LaAlIn2O6 [R-3] / SevenNet-l3i5 (machine-learned potential) / volume 14.3 Å³/atom
tetragonal FeGa3 [P4_2/mnm, #136] / PBE+D3 / volume 15.6 Å³/atom [lab value: volume 16.07 Å³/atom (diffraction)]
CrBrI2 [Amm2] / HSE (remark: not the ground state; doubtful: it includes the strain energy of another functional's geometry) / energy relative to the Ama2 structure -2.52 meV/atom
tetragonal Ti2Co [I4/mmm, #139], at 8 GPa / rev-vdW-DF2 / lowest optical phonon at the zone centre (negative if imaginary) 201.2 cm⁻¹
cubic CaIn7 [Fm-3m, #225] / r²SCAN+rVV10 / density 6.84 g/cm³ / cohesive energy 2.79 eV/atom / states at Fermi level 0.49 per eV per atom
orthorhombic HfZr2SiO8 [Immm, #71] / r²SCAN / density 6.265 g/cm³ / mean distance to the nearest neighbour 1.913 Å / lattice constant a 6.221 Å / lattice constant b 6.618 Å / lattice constant c 6.657 Å / mean distance from the Zr site to its 6 nearest neighbours 2.090 Å
Y3Zn2Al [P4/mmm] / HSE / elastic constant C33 91.04 GPa / elastic constant C44 63.51 GPa / Poisson's ratio (Hill average) 0.227 / longitudinal speed of sound in a polycrystal 4.842 km/s / transverse speed of sound in a polycrystal 2.877 km/s / elastic Debye temperature 332.6 K
triclinic C7H5ON [P-1, #2] / r²SCAN+rVV10 / volume 10.2 Å³/atom [lab value: volume 10.98 Å³/atom (174 K, diffraction)]
SnPtGe [F-43m], (110) surface, 4.4 Å film / HSE (remark: doubtful: it includes the strain energy of another functional's geometry) / surface energy 0.78 J/m2
orthorhombic RbKCdH4 [Cmcm, #63] / r²SCAN with spin–orbit coupling / r2SCAN gap with the coupling 3.43 eV
Ba10MnRu4O20 [I4/mmm] / r²SCAN+U / magnetisation 0.26 T / spin polarisation at Fermi level -87 %
tetragonal CaMn2Si2 [I4/mmm, #139] / r²SCAN / interband ε2 (0.5 eV) 19 / interband ε2 (0.75 eV) 9.7 / interband ε2 (1 eV) 7.1 / interband ε2 (1.25 eV) 9.2 / interband ε2 (1.5 eV) 16 / interband ε2 (2 eV) 26
triclinic CdHgGe2P3As [P1, #1] / GGA-PBEsol / volume 22.8 Å³/atom
Nb3Pt on amorphous HfO2 / r²SCAN (remark: a learned potential made the glass; this method failed a lab check: effective work function on HfO₂) / effective work function 3.809 eV
triclinic C13H8ClF2NO [P-1, #2] / r²SCAN+rVV10 / electrons per atom (filled shells, N 2p) 3.8 / band centre from the valence band top (filled shells, N 2p) -6.20 eV / electrons per atom (filled shells, Cl 3p) 5.1 / band centre from the valence band top (filled shells, Cl 3p) -3.31 eV / electrons per atom (filled shells, F 2p) 5.3 / band centre from the valence band top (filled shells, F 2p) -6.13 eV
tetragonal Mn2FeGa [P4/mmm, #123] / BEEF-vdW / density of states within about 0.2 eV of the Fermi level 0.784 states/eV per atom / mean Fermi velocity 2.200 10⁵ m/s / spin polarisation near the Fermi level 40.68 % / largest spin moment on one atom 2.579 μB